TiAlSb in P4/nmm by LDA => density of states within about 0.2 eV of the Fermi level 0.775 states/eV per atom
Zr4C2Te in R-3m by r2SCAN => volume 18.0 Å³ per atom
interface between Sm0.7Si0.3O1.65 and GaN by r2SCAN (remark: a learned potential made the glass) => insulator density 5.885 g/cm³, insulator's optical permittivity 3.447
L21 Pd2MnSn, transition: Curie by r2SCAN => share of their size that disordered spins keep 101 %, change of pressure as the spins disorder 0.3 GPa
Dy4O4(BO3)Cl in P21/c by r2SCAN => mean electron mass 4.90 electron masses
La3Rh2 in P-3m1 by r2SCAN => interband ε2 (0.5 eV) 45, interband ε2 (0.75 eV) 33, interband ε2 (1 eV) 26, interband ε2 (1.25 eV) 23, interband ε2 (1.5 eV) 19, interband ε2 (2 eV) 19
PtS2 in R-3m by HSE06 => calculated least direct gap 1.82 eV, calculated band gap with spin-orbit coupling 1.56 eV, calculated least direct gap with spin-orbit coupling 1.88 eV [measured: PtS2 (P-3m1): band gap = 0.7 eV (powder, quoted from Hulliger)]
BaInSn in P63/mmc by r2SCAN => unscreened plasma energy of free electrons 1.63 eV, lowest plasmon 10.53 eV, sunlight absorbed by an opaque piece 48 %, daylight through a 10 nm film 21 %, width of hyperbolic range 0.00 eV, mean interband ε2 from 800 to 2500 nm 19
CuMnSeS in R3m by r2SCAN => quadrupole coupling size (Mn) 12.4 MHz, highest NQR line (Mn) 3.71 MHz, field gradient Vzz (Se) -6.61 ×10²¹ V/m², field gradient's asymmetry (Se) 0.11, field gradient Vzz (S) 2.35 ×10²¹ V/m², field gradient's asymmetry (S) 0.34
Hf4ZnGaN2 in P-6m2 by TPSS => energy of formation -1.11 eV per atom
melt-quenched amorphous 34.9In2O3–45SnO2–20.2Ga2O3 (mol%) by r2SCAN (remark: a learned potential made the glass) => static dielectric constant 16.098
KPt2S3 in R-3m, As substitutional on S (As_S), growth conditions most conducive to defect formation by r2SCAN with HSE06 band edges => formation energy with Fermi level in mid gap 1.29 eV
YHf4Ta4N10 in P2/m by r2SCAN => net moment 0.00 μB per atom
Mg5Ag5Zn2 in R-3m by r2SCAN => nearest neighbours (Ag–Zn) 2.61 Å, nearest neighbours (Mg–Ag) 2.75 Å
MgPtNbO6 in P42nm by r2SCAN => plasma frequency 0.93 eV, rms Fermi velocity 1.18 ×10⁵ m/s, resistivity times mean free path 72.3 ×10⁻¹⁶ Ω m², lowest plasma frequency 0.92 eV, highest plasma frequency 0.93 eV, resistivity times mean free path along best axis 69.6 ×10⁻¹⁶ Ω m²
sulvanite Cu3NbS4 by HSE06+D3 => calculated band gap 2.64 eV
HgGa4P4Se in R3m, Se on P's site, site 3a at 0 0 0.05, in the growth that favours it most by r2SCAN with HSE06 band edges (remark: further charges may be stable) => formation energy with Fermi level at valence band top (charge +1) -0.17 eV, formation energy with Fermi level at valence band top (charge -1) 2.96 eV
PbFCl-type SrClF, F interstitial (F_i), growth conditions most conducive to defect formation by r2SCAN with HSE06 band edges (remark: further charges may be stable) => formation energy with Fermi level at valence band top (charge +1) 1.22 eV, formation energy with Fermi level at valence band top (charge 0) 3.04 eV, formation energy with Fermi level at valence band top (charge -1) 5.03 eV
ordered Ni3Sn0.2Ge0.8 in P4/mmm by r2SCAN => electrons per atom (filled shells, Ni 3d) 8.9, band centre from the Fermi level (filled shells, Ni 3d) -1.95 eV, electrons per atom (filled shells, Sn 5s) 1.5, band centre from the Fermi level (filled shells, Sn 5s) -8.68 eV, electrons per atom (filled shells, Sn 5p) 2.9, band centre from the Fermi level (filled shells, Sn 5p) -4.75 eV
Y4SnTe4 in C2/m, electrons in the conduction band by r2SCAN with spin–orbit coupling (remark: The undoped crystal's own electrons and holes change the coefficient by 10 μV/K or more up to 10²⁰ per cm³ at 300 K, up to 10²⁰ at 600 K and up to 10²⁰ at 900 K, and the second set's often at heavier doping and lower temperature too. Those values hang on the overlap, and on giving electrons and holes the same relaxation time. r2SCAN can close a real gap. HSE06 gives these bands no gap) => Seebeck coefficient at 900 K (doping 1e+18 per cm³) -52 μV/K, Seebeck coefficient at 900 K (doping 1e+19 per cm³) -53 μV/K, Seebeck coefficient at 900 K (doping 1e+20 per cm³) -66 μV/K, Seebeck coefficient at 900 K (doping 1e+21 per cm³) -61 μV/K
CeRhIn in P-62m by r2SCAN => energy of formation -0.78 eV per atom
LaBiO4 in C2/c, interstitial Bi by r2SCAN with HSE06 band edges (remark: further charges may be stable) => transition level above valence band (+3/+1) 1.90 eV
chalcopyrite BeGeAs2 by derived from AFQMC on cohesion (with the RPA's size correction) => correlation contribution to the cohesive energy 1.68 eV per atom
β-Sr2SiO4 in P21/c, interstitial O, in the growth that favours it most by r2SCAN with HSE06 band edges (remark: further charges may be stable) => formation energy with Fermi level at valence band top (charge +1) 1.63 eV, formation energy with Fermi level at valence band top (charge 0) 2.56 eV, formation energy with Fermi level at valence band top (charge -1) 5.38 eV, formation energy with Fermi level at valence band top (charge -2) 8.32 eV
Na2BaCrO4 in I-42m by HSE06 => calculated band gap 3.85 eV
cubic AlAs (100)/tetragonal ZnAl2Se4 (100) heterostructure by r2SCAN+rVV10 with HSE06 band edges => valence offset (film less substrate) 0.68 eV, conduction offset (film less substrate) -0.57 eV
Fe4Al13 in C2/m by r2SCAN => elastic constant (C44) 90.6 GPa, elastic constant (C55) 71.6 GPa, elastic constant (C66) 77.2 GPa, elastic constant (C15) 5.4 GPa, elastic constant (C25) -19.4 GPa, elastic constant (C35) 22.4 GPa
TaPt2S3Se3 in Cm by HSE06 => calculated band gap 0.00 eV
SiOF2 in Pnna by r2SCAN+rVV10 => energy of formation -3.23 eV per atom
La2Pt9Al in Cmmm by r2SCAN => states at the Fermi level per eV per atom of its element (La 5d) 0.29, states at the Fermi level per eV per atom of its element (La 4f) 0.049, states at the Fermi level per eV per atom of its element (Pt 5d) 0.42, states at the Fermi level per eV per atom of its element (Al 3p) 0.27
C4H8N10S8 in P-1 by r2SCAN+D3(BJ) (remark: without LO-TO splitting) => top optical phonon 3375 cm⁻¹
K4Nb3O10 in I4/mmm by r2SCAN (remark: the magnetic order is undecided) => largest atomic moment 0.22 μB, magnetisation 0.05 T, size of the spin polarisation at Fermi level 86 %, lead of parallel spins over the best other order 0.0 meV per magnetic atom